[hybrid DFT (HSE06)] LiBaNiF6 (Cc): computed electronic band gap = 3.25 eV
[revPBE0] MnPdPtO6 (P-31c), spins alternating (0001) planes: computed electronic band gap = 3.42 eV
[r2SCANh] AlN (Fm-3m), at 20 GPa: computed electronic band gap = 6.62 eV; vs experiment: AlN (phase not stated) at ambient pressure: band gap = 6.2 eV (298 K, second group's measurement, ±0.1 eV, optical absorption)
[DFT (r2SCAN)] monoclinic Ti5Mo3C2N2 (C2, monoclinic), shear strain of +6.75% between the [100] and [010] directions: computed electronic band gap = 0.00 eV
[hybrid DFT (HSE06)] tetragonal NaRuBr6 (P42/m, tetragonal): computed electronic band gap = 1.09 eV
[HISS] orthorhombic caesium metavanadate (Pbcm, orthorhombic), geometry optimized with r2SCAN: computed electronic band gap = 5.44 eV; vs experiment: band gap = 3.1 eV (powder, 295 K, diffuse reflectance)
[hybrid DFT (HSE06)] cristobalite-type germanium oxide (P41212, tetragonal): computed electronic band gap = 5.50 eV; vs experiment: GeO2 (rutile, P42/mnm): band gap = 4.6 eV (single crystal, spectroscopic ellipsometry)
[DFT (LDA)] tetragonal BaPdAlSi2 (I-4m2, tetragonal), (100) surface plane, slab thickness = 6.4 Å: computed electronic band gap = 0.00 eV